We ran PBEsol+DMFT on tetragonal Hf-Ti-Ag compound HfTiAg (No. 123) and found that its electronic heat capacity coefficient γ is 3.549 mJ/(mol K²). When monoclinic iron vanadium telluride Fe2VTe3 (No. 11) is calculated with r2SCAN+rVV10, the energy above hull is 31 meV/atom, the cohesive energy is 3.99 eV/atom, the states at Fermi level is 0.18 per eV per atom, the unenhanced Sommerfeld coefficient is 2.52 mJ/(mol K²), the density is 6.20 g/cm³ and the formation energy with spin-orbit coupling is -0.270 eV/atom. We ran r2SCAN+rVV10 on Ge0.5Se0.36Si0.14 glass (remark: a learned potential made the glass) and found that its vibrational entropy at 300 K is 4.25 k_B per atom and its zero-point energy is 33.2 meV/atom. When tetragonal strontium palladium phosphide SrPd2P2 (No. 139) is calculated with r2SCAN, the volume at 300 K is 17.97 Å³/atom, the density at 300 K is 6.70 g/cm³, the static bulk modulus is 111 GPa, the bulk modulus at 0 K is 109 GPa, the bulk modulus at 300 K is 103 GPa and the heat capacity at constant pressure at 300 K is 124.0 J/(mol K). In the lab, it shows a volume of 17.48 Å³/atom (diffraction). We ran r2SCAN on tetragonal Ag-Au-Bi compound AgAu2Bi2 (No. 127) and found that its energy above hull is 119 meV/atom, its cohesive energy is 2.78 eV/atom, its states at Fermi level is 0.36 per eV per atom, its unenhanced Sommerfeld coefficient is 4.25 mJ/(mol K²), its density is 13.11 g/cm³ and its formation energy with spin-orbit coupling is 0.108 eV/atom. We ran PBEsol+DMFT on tetragonal Ti-Au-Al compound Ti3Au4Al (1 0 0) (No. 139) (d_slab = 4.4 Å) and found that its electronic heat capacity coefficient γ is 88.24 mJ/(mol K²). When cubic chromium cobalt sulfide CrCo3S4 (No. 215) (+1% biaxial strain parallel to (001)) is calculated with PBEsol+DMFT, the electronic heat capacity coefficient γ is 21.472 mJ/(mol K²). When trigonal platinum telluride PtTe2 (No. 164) is calculated with PBEsol, the mean linear thermal expansion coefficient at 300 K is 10.03 10⁻⁶/K, the mean Grüneisen parameter at 300 K is 1.037, the heat capacity at constant pressure at 300 K is 74.04 J/(mol K) and the entropy at 298.15 K is 121.80 J/(mol K). When PtTe2 (P-3m1) is measured, the linear thermal expansion coefficient is 27 10⁻⁶/K (Cd(OH)2 type, powder, along c, 293 to 864 K, high-temperature X-ray diffraction), the heat capacity is 75.51 J/(mol K) (301 K) and the standard entropy is 122 J/(mol K) (298.15 K, relaxation and adiabatic calorimetry from 2 K).